ZnIr2Sr [R-3m, no. 166] / r2SCAN / V/N 22.8 Å3/atom
Th5La2O13 [R3m, no. 160] / r2SCAN / electron density-of-states effective mass 1.1 m_0 / 300 K effective density of conduction-band states NC 2.8e+19 per cm³ / CB1–CB2 separation 1.92 eV / hole effective mass 4.0 m_0 / density-of-states mass md* for holes 8.1 m_0 / effective density of states in the valence band at 300 K 5.7e+20 per cm³
Hf3Gd4O12 [P-1, no. 2], temperature: 600 K / r2SCAN / lattice thermal conductivity 3.5 W/m-K / lattice thermal conductivity κ_pure of isotopically pure material 3.5 W/m-K / lattice thermal conductivity at a crystallite size of 100 nm 2.7 W/m-K / thermal diffusivity due to phonons 1.2 mm²/s / CV/V 2.87 MJ/(m³ K) / heat-capacity-weighted anharmonic phonon linewidth as a percentage of frequency 4.3
zircon-type VGdO4 / r²SCAN+U / bulk modulus 134 GPa [measured: bulk modulus 114.6 GPa (powder, ultrasonic measurements)]
CaZn2F6 [P-31m], electrons / HSE06+SOC / maximum power factor divided by relaxation time at 300 K 3.1 ×10¹⁰ W/(m K² s) / maximum power factor divided by relaxation time at 600 K 8.6 ×10¹⁰ W/(m K² s) / maximum power factor divided by relaxation time at 900 K 16 ×10¹⁰ W/(m K² s)
NaCuPO4 [P21/c] / r2SCAN / single-crystal elastic constant C46 -1.4 GPa
SiO2 [I-43m], at 300 K / r2SCAN / median vg (heat carriers) 4.1 km s⁻¹
ZnMg2Sr3 [P4/mmm, no. 123] / r2SCAN / modulus of rigidity 13.9 GPa / modulus of elasticity 34.6 GPa / Poisson's ratio 0.24 / density 3.05 g/cm^3 / bulk modulus 22.6 GPa / AU 1.4
Pt6RhNi2La3 [R-3m, no. 166] / r2SCAN / abs(m_spin) on Ni (SOC) 0.52 Bohr magnetons
Ca2N [R-3m] / r2SCAN / unscreened plasma energy ħω_pl 2.8 eV / root-mean-square Fermi velocity 0.53 ×10⁶ m/s / density of states at the Fermi level for both spins 0.26 per eV per atom / electron-phonon coupling strength 0.10 / transport electron-phonon coupling constant 0.07 / phonon energy at which the cumulative transport electron-phonon coupling reaches half its total 27 meV [measured: plasma energy 2.78 eV (Drude-Lorentz fit to reflectivity)]
Nb2Ge [I4/mcm, no. 140] / isotropic Eliashberg theory in PBEsol / superconducting transition temperature from isotropic Eliashberg theory 3.8 K [measured: Nb2Ge (phase not stated): superconducting temperature 1.9 K]
RuPSe [P21/c, no. 14], temperature: 600 K / r2SCAN / upper cut-off frequency enclosing 50% of the integrated spectral thermal conductivity κ(ω) 94 cm⁻¹ / upper cut-off frequency enclosing 90% of the integrated spectral thermal conductivity κ(ω) 170 cm⁻¹
CaBr2·2H2O [C2/m, no. 12] / r²SCAN+rVV10 / V/N 16.4 Å3/atom
MoInK2F6 [Pmmn, no. 59] / r²SCAN+U / effective hole mass in the layer plane 5.5 m_0 / density-of-states mass md* for holes 8.3 m_0 / effective density of states in the valence band at 300 K 6e+20 per cm³ / valence-band separation Ev1 − Ev2 within the VBM spin channel 0.00 eV / splitting between the highest spin-up and highest spin-down valence states 0.48 eV
AlPdV6 [Pm-3, no. 200] / r2SCAN / magnitude of the Pd quadrupole coupling constant 9.10 MHz / highest-frequency Pd NQR line 2.73 MHz / zz component of the Al electric-field-gradient tensor in its principal axis system 0.12 ×10²¹ V/m² / asymmetry parameter η of the Al EFG tensor 0.00 / magnitude of the Al quadrupole coupling constant 0.427 MHz / highest-frequency Al NQR line 0.128 MHz
Zr2MgRb2Se6 [C2/m, no. 12] / r²SCAN+rVV10 shifted to the HSE06 gap / long-wavelength refractive index 2.52 / electronic dielectric constant 6.36 / index of refraction at 589 nm 2.92 / optical anisotropy Δn in the long-wavelength limit 0.284 / birefringence Δn at 589 nm 0.584 / photon energy hν at the 1 per micron onset of direct absorption 2.45 eV
stannite HgCu2SiTe4 [I-42m, no. 121], neutral copper-site vacancy, at the Cu-rich extreme / r²SCAN+rVV10 / defect formation enthalpy ΔHf 0.04 eV
ZnCd2Hg2Te5 [Cm, no. 8], (010) slab / r²SCAN+rVV10 / surface energy 0.33 J/m^2
NiRuW2, (100) slab, ~8 Å slab cut parallel to the {110} planes of the tetragonal parent structure / PBEsol / E_vac − EF 4.68 eV
ScFe5Al7 [Imm2] / r2SCAN / logarithmic volume derivative of the magnetic moment 1.02 / bulk modulus 127 GPa
SmTe2 [P4/nmm, no. 129], (100) slab, outermost layer half a plane of SmTe2, subsurface SmTe2 / r²SCAN+rVV10 / mean in-plane tensile surface stress 0.7 N/m
AlZn2AsO6 [C2/c, no. 15] / r2SCAN / electron density-of-states effective mass 0.32 m_0 / 300 K effective density of conduction-band states NC 4.5e+18 per cm³ / CB1–CB2 separation 2.18 eV / hole effective mass 3.1 m_0 / density-of-states mass md* for holes 12 m_0 / effective density of states in the valence band at 300 K 1.1e+21 per cm³
amorphous La2Hf2O7, S on O's site, mean over sites, Fermi level at the valence band's top, against orthorhombic S8 and O2 molecules / r2SCAN (remark: the same calculation in HSE06 failed its lab check; a learned potential made the glass) / ΔEf (charge state +2) 0.65 eV / ΔEf (charge state +1) 2.51 eV / ΔEf (charge state 0) 3.19 eV / ΔEf (charge state -1) 7.10 eV
Cu2LuKSb2 [P-3m1, no. 164] / HSE06 / theoretical energy gap 0.00 eV